First-principles data

DFT-PBEsol predicts that PbTaNO$_2$ (P4/mmm) has a volume of 13.2 Å³ per atom. PET-OMat-S (machine-learned potential) predicts that V6WO12 (R-3) has a volume of 10.8 Å³ per atom. r2SCAN+rVV10 predicts that C$_{22}$H$_{18}$N$_4$O$_2$ (P-1) has a volume of 9.2 Å³ per atom. As measured, C22H18N4O2 (P-1) has a volume of 9.65 Å³/atom (100 K, diffraction). DFT-r2SCAN gives HfTi$_3$ (P6$_3$/mmc) a volume of 18.6 Å³ per atom. DFT-r2SCAN predicts that NaSnBrF$_2$ (P2$_1$/m) has a volume of 20.7 Å³ per atom. DFT-HSE06 predicts that Zn$_2$ScSbO$_6$ (R3) has a volume of 11.1 Å³ per atom. SevenNet-0 (machine-learned potential) gives TiGeO4 (P-421m) (2 + 2 superlattice) a volume of 10.3 Å³ per atom. SevenNet-l3i5 (machine-learned potential) gives Y$_8$Ni$_4$AlGa$_3$ (I4/mmm) a volume of 21.3 Å³ per atom. DFT-PBEsol predicts that Zr4Rh4BiSb3 (P-43m) has a volume of 20.6 Å³ per atom. DFT-r2SCAN gives Rb$_2$AgBiF$_6$ (Fm-3m) a volume of 19.8 Å³ per atom. DFT-r2SCAN gives Ag$_2$Au$_5$Zn$_2$In (P4/mbm) a volume of 17.9 Å³ per atom. r2SCAN+U+rVV10 gives KSn$_2$VBr$_8$ (P-1) a volume of 31.6 Å³ per atom. SevenNet-0 (machine-learned potential) predicts that SnGe$_2$Si$_2$ (Imm2) has a volume of 24.3 Å³ per atom. Stillinger-Weber (force field) predicts that Zn$_3$Hg$_4$STe$_6$ (R3m) has a volume of 29.8 Å³ per atom. r2SCAN+U gives Rb2FeF4 (I4/mmm) a volume of 17.4 Å³ per atom. r2SCAN+rVV10 predicts that Sr$_2$LuBiO$_6$ (P2$_1$/c) has a volume of 14.4 Å³ per atom.